First-principles data

1. AlTaCSi [R3m, #160]: PBE volumetric mass density 7.729 g/cm^3, mean nearest-neighbour distance 2.256 Å, lattice parameter along the a axis 3.052 Å, unit-cell edge length c 19.81 Å, mean distance between the aluminum site and the 3 closest atoms 2.042 Å
2. corundum-type Mg4Ta2O9 [P-3c1]: r2SCAN+rVV10 cell volume per atom 10.7 Å³/atom [experiment: volume 10.82 Å³/atom (diffraction)]
3. Mn<sub>2</sub>FeO<sub>6</sub> [P4<sub>2</sub>/mnm, #136]: r2SCAN+U (remark: the magnetic order is undecided) net magnetization 0.22 μB/atom
4. Sc<sub>4</sub>Pt<sub>7</sub>Al<sub>6</sub> [Im-3m, #229]: PBE volumetric mass density 9.98 g/cm^3, energy above the lowest-energy combination of other phases -14 meV atom⁻¹, cohesive energy 5.59 eV atom⁻¹, density of states at the Fermi energy 0.43 per eV per atom
5. 1T-SnSSe, +1.6% biaxial strain in the (0001) plane: GLLB-SC calculated E<sub>g</sub> 1.34 eV [experiment: SnSSe (alloy, P-3m1): band gap 1.59 eV (nanostructure, diffuse reflectance)]
6. SnNbVS<sub>6</sub> [Cm, #8]: HSE06 largest atomic spin magnetic moment 1.457 μB
7. Li3AuO3 [P42/mnm]: HSE06 calculated E<sub>g</sub> 3.61 eV
8. PdZr<sub>2</sub>SnTe<sub>2</sub> [P-4m2, #115]: r2SCAN volumetric mass density 8.00 g/cm^3, energy above the lowest-energy combination of other phases 172 meV atom⁻¹, cohesive energy 4.67 eV atom⁻¹, density of states at the Fermi energy 0.51 per eV per atom
9. BaAu<sub>2</sub>GeSe<sub>4</sub> [P-42<sub>1</sub>c, #114]: r2SCAN+rVV10 electron effective mass 0.46 m_0
10. GaI<sub>3</sub>O<sub>9</sub> [P6<sub>3</sub>, #173], on the lattice of AlI3O9: HSE03 calculated direct gap E<sub>g</sub>,dir 4.208 eV [experiment: unstrained GaI3O9 (P63): optical gap 3.94 eV (at an unstated temperature, by optical measurement)]
11. Mg<sub>2</sub>PtAl [F-43m, #216]: PBEsol net magnetization 0.00 μB/atom
12. NaSrB5O9 [P1]: r2SCAN+rVV10 cell volume per atom 12.4 Å³/atom
13. Rb2CuBeCl6 [P21/m]: r2SCAN+rVV10 volumetric mass density 2.90 g/cm^3, energy above the lowest-energy combination of other phases 23 meV atom⁻¹, cohesive energy 3.47 eV atom⁻¹
14. NiTcO<sub>3</sub> [P-31c, #163]: r2SCAN+U calculated minimum direct energy gap 1.82 eV
15. Sc<sub>2</sub>GaAlO<sub>6</sub> [R3, #146], -3% biaxial strain in the (0001) plane: PBEsol total energy per atom referenced to zero strain 26.43 meV atom⁻¹, direction-averaged in-plane stress σ<sub>ip</sub> (positive for tension) -13.68 GPa
16. Li<sub>8</sub>Pb<sub>3</sub> [R-3m, #166]: r2SCAN E<sub>f</sub> -0.40 eV atom⁻¹
17. K2MgTi5O12 [Amm2], temperature: 300: Boltzmann equation in r2SCAN Tr(κ<sub>L</sub>)/3 (r2SCAN, T = 300 K) 3.03 W/m-K, κ<sub>lat</sub> along the lowest-conductivity axis (T = 300 K, BTE, r²SCAN) 0.96 W/m-K, κ<sub>L</sub>,max/κ<sub>L</sub>,min at 300 K (r2SCAN, BTE) 4.53, average phonon linewidth-to-frequency ratio at 300 K from the Boltzmann transport equation with r2SCAN 3.6 %, proportion of κ<sub>L</sub> due to wave-like phonon tunnelling at 300 K (Boltzmann equation, r2SCAN) 19 %
18. LiBiCr<sub>2</sub>O<sub>6</sub> [R3, #146]: r2SCAN volumetric mass density 6.59 g/cm^3, energy above the lowest-energy combination of other phases 157 meV atom⁻¹, cohesive energy 4.66 eV atom⁻¹, density of states at the Fermi energy 0.36 per eV per atom
19. Cd<sub>2</sub>GeS<sub>4</sub> [I-4, #82]: r2SCAN volumetric mass density 4.22 g/cm^3, energy above the lowest-energy combination of other phases 13 meV atom⁻¹, cohesive energy 3.17 eV atom⁻¹
20. CaCP<sub>2</sub> [R-3m, #166]: HSE06@PBE calculated E<sub>g</sub> 1.35 eV
21. (1 0 0)-oriented BiSbSe<sub>3</sub> surface [Pnma, #62], 11.6 Å film: PBEsol+D3(BJ) surface ionization potential (IP) 5.21 eV
22. CaZnGa [P-6m2, #187], wavelength: 633, thickness: 10: PBEsol minimum principal-axis plasma energy ħω_p,min 4.19 eV, optical reflectivity at a wavelength of 633 nm 69 %, −Re(ε)/Im(ε) at a wavelength of 633 nm 0.74, L* 82, color coordinate a* 2, b* 15
23. MgWB4 [Immm]: r2SCAN cell volume per atom 8.8 Å³/atom
24. Ti2ON [P4/mmm]: PBE E<sub>f</sub> -2.02 eV atom⁻¹
25. dipotassium monosulfide (K<sub>2</sub>S) [Fm-3m, #225], +3% uniaxial strain along [111]: HSE06@PBE calculated E<sub>g</sub> 3.30 eV
26. In<sub>3</sub>GaP<sub>3</sub>Sb [Pmm2, #25], +3.38% shear strain between [001] and [100]: PBEsol total energy per atom referenced to zero strain 3.621 meV atom⁻¹, shearing stress (τ) 1.320 GPa
27. LiMgAuIn [F-43m], wavelength: 633, thickness: 10: PBEsol b* -13, CIELAB chroma C*<sub>ab</sub> 18, solar absorptance of a flat surface 33 %, visible light transmittance of a 10 nm thick film 28 %, width of the hyperbolic energy window 0.00 eV
28. In<sub>2</sub>AlN<sub>3</sub> [P-3m1, #164], +4.5% shear strain between [0001] and [11-20]: HSE06@PBE calculated E<sub>g</sub> 2.12 eV
29. LiAl [Fd-3m], on the lattice of LiZn: PBEsol K<sub>0</sub> 80 GPa
30. Sc<sub>2</sub>MoO<sub>6</sub> [P-31m, #162]: G0W0@r2SCAN, before the exciton one-shot GW bandgap before subtracting the exciton binding energy 3.01 eV
31. IrCuGa<sub>2</sub> [P4/mmm, #123]: r2SCAN+SOC DOS within ~0.2 eV of E<sub>F</sub> 0.346 states/eV per atom, mean Fermi speed 4.661 10⁵ m/s
32. corundum-type Ti2O3 [R-3c]: r2SCAN+rVV10 volumetric mass density 4.66 g/cm^3, energy above the lowest-energy combination of other phases 19 meV atom⁻¹, cohesive energy 6.90 eV atom⁻¹, density of states at the Fermi energy 0.22 per eV per atom [experiment: density 4.6 g/cm³ (trigonal), cohesive energy 6.7 eV per atom (heat of atomization of crystalline solid)]